Computed values

DFT (PBEsol) run on Sc6Te2S [C2/m] finished: mean atomic volume = 21.3 Å³ per atom
rVV10 run on rhombohedral CrZrCN [R3m, No. 160] (remark: not the ground state) finished: mean atomic volume = 11.0 Å³ per atom
PET-OMat-S (machine-learned potential) run on orthorhombic Zr₆FeCd₅ [Immm, No. 71] finished: mean atomic volume = 21.0 Å³ per atom
r²SCAN+rVV10 run on ScNi2Zn [P4/mmm] finished: mean atomic volume = 13.4 Å³ per atom
r²SCAN+rVV10 run on Tl2NpGeSe4 [P2/m] finished: mean atomic volume = 27.9 Å³ per atom
r²SCAN+U run on monoclinic Zn₂CoSiO₅ [C2/m, No. 12] finished: mean atomic volume = 11.7 Å³ per atom
r²SCAN+U run on orthorhombic Ca₂CuF₆ [Cmce, No. 64] finished: mean atomic volume = 12.8 Å³ per atom
r²SCAN+rVV10 run on Ga2GePo [I-42d] finished: mean atomic volume = 27.5 Å³ per atom
DFT (PBE) run on CsCl-type HfRu finished: mean atomic volume = 17.1 Å³ per atom [experiment: volume 16.90 Å³/atom (diffraction)]
MACE-MPA-0 (machine-learned potential) run on NbSn3S7Se [R3m] finished: mean atomic volume = 24.1 Å³ per atom
HSE06+D3 run on triclinic C₁₄H₁₂Br₄ [P1̄, No. 2], at p = 0.5 GPa finished: mean atomic volume = 12.1 Å³ per atom [experiment: C14H12Br4 (P-1) at ambient pressure: volume 12.28 Å³/atom (100 K, diffraction)]
DFT (r2SCAN) run on tetragonal Ti₅WCo₄ [P4/mmm, No. 123], at p = 5 GPa finished: mean atomic volume = 13.2 Å³ per atom
DFT (r2SCAN) run on tetragonal MgCo₂Si [P4/mmm, No. 123] finished: mean atomic volume = 11.8 Å³ per atom
r²SCAN+rVV10 run on AgCN [R3m] finished: mean atomic volume = 16.7 Å³ per atom
SevenNet-0 (machine-learned potential) run on trigonal InGeAlTe₃ [P3m1, No. 156] finished: mean atomic volume = 29.5 Å³ per atom
hybrid DFT (HSE06) run on hexagonal GaB₂ [P6/mmm, No. 191] finished: mean atomic volume = 9.3 Å³ per atom
hybrid DFT (HSE06) run on orthorhombic TiRu₂RhAl₂ [Cmmm, No. 65] finished: mean atomic volume = 13.5 Å³ per atom
rev-vdW-DF2 run on tetragonal TaSiAs [P4/nmm, No. 129] finished: mean atomic volume = 16.3 Å³ per atom [experiment: volume 16.03 Å³/atom (diffraction)]
r²SCAN+U run on orthorhombic CdNpO₄ [Cmmm, No. 65] finished: mean atomic volume = 14.1 Å³ per atom
DFT (r2SCAN) run on orthorhombic TiFeSi [Pnma, No. 62] finished: mean atomic volume = 13.4 Å³ per atom [experiment: TiFeSi (Ima2): volume 13.23 Å³/atom (diffraction)]
DFT (r2SCAN) run on orthorhombic Hf₂Co₂Al [Cmmm, No. 65] finished: mean atomic volume = 16.2 Å³ per atom
DFT (LDA) run on rhombohedral CdZnSeTe [R3m, No. 160], biaxially strained by +0.8% in the (101̄0) plane finished: mean atomic volume = 28.0 Å³ per atom
mBEEF run on modified-fluorite RuO₂ finished: mean atomic volume = 9.4 Å³ per atom [experiment: RuO2 (P42/mnm): volume 10.45 Å³/atom (diffraction)]
r²SCAN+SOC run on Hf2TiN [Cmmm] finished: mean atomic volume = 16.4 Å³ per atom
hybrid DFT (HSE06) run on monoclinic InGaAl₄N₃P₃ [Cm, No. 8], +1.5% strain applied along the [100] axis finished: mean atomic volume = 15.9 Å³ per atom
rMS-RPBEl run on ZnGeO3 [R32] finished: mean atomic volume = 10.1 Å³ per atom
r²SCAN+rVV10 run on triclinic C₁₃H₁₂N₄O₉S [P1̄, No. 2] finished: mean atomic volume = 9.5 Å³ per atom
BLYP run on spinel CdCr₂O₄ [Fd3̄m, No. 227] finished: mean atomic volume = 12.0 Å³ per atom [experiment: volume 11.34 Å³/atom (diffraction)]
DFT (PBEsol) run on hexagonal Fe₃GaSn₂ [P6/mmm, No. 191] (remark: not the ground state) finished: mean atomic volume = 16.3 Å³ per atom
DFT (r2SCAN) run on La3Pt4Ge6 [P21/m] finished: mean atomic volume = 20.3 Å³ per atom
r²SCAN+rVV10 run on rhombohedral Rb₃Dy₃PaS₈ [R3̄m, No. 166] finished: mean atomic volume = 28.8 Å³ per atom
DFT (r2SCAN) run on cubic GdPd₃ [Pm3̄m, No. 221] finished: mean atomic volume = 17.4 Å³ per atom [experiment: volume 16.98 Å³/atom (diffraction)]